Calculated properties

Crystal & Symmetry & System & Method & Speed of sound (longitudinal, polycrystalline) [km/s] & S-wave velocity of the polycrystalline material [km/s] & Debye temperature from elastic constants [K] & lab value \\
\hline
InSb (indium monoantimonide) & - & P = 4 GPa & DFT-PBEsol & 3.815 & 1.842 & 194.0 & InSb (F-43m) at ambient pressure: longitudinal speed of sound 3.59 km/s (293 K), transverse speed of sound 1.91 km/s (293 K), Debye temperature 205 K (from elastic constants, ultrasonic elastic constants at low temperature) \\
c-boron monophosphide & - & +1% axial strain in the [111] direction & DFT-PBEsol & 11.28 & 7.360 & 1060 & unstrained BP (F-43m): Debye temperature 985 K \\
NaCl-type strontium monosulfide & - & - & DFT-PBE & 5.076 & 3.008 & 327.2 & - \\
CaO (calcia) & - & P = 8 GPa & PET-OMAD-S (machine-learned potential) & 8.420 & 4.842 & 686.1 & CaO (rock salt, Fm-3m) at ambient pressure: longitudinal speed of sound 8.211 km/s (298 K, Hill average of single-crystal constants, pulse ultrasonics), transverse speed of sound 4.932 km/s (298 K, Hill average of single-crystal constants, ultrasonic pulse), Debye temperature 673 K (298 K, from elastic constants, Hill average, pulse ultrasonics) \\
Y4SeS3 & Pm-3m & - & DFT-PBEsol & 5.488 & 2.888 & 348.4 & - \\
rock-salt PbSe & Fm-3m & - & GFN1-xTB (tight binding) & 4.208 & 2.309 & 258.8 & longitudinal speed of sound 3220 m/s (NaCl type), transverse speed of sound 1750 m/s (300 K, ultrasonic pulse-echo), Debye temperature 138 K (cubic, single crystal) \\
tetragonal AlAs2B & P-4m2 & -1% equibiaxial strain in (001) & DFT-PBEsol & 6.472 & 3.770 & 477.7 & - \\
CdTe (cadmium(II) telluride) & - & - & DFT-PBEsol & 3.230 & 1.560 & 160.5 & longitudinal speed of sound 3.35 km/s (zincblende), transverse speed of sound 1.7 km/s (zincblende, 300 K), Debye temperature 162 K \\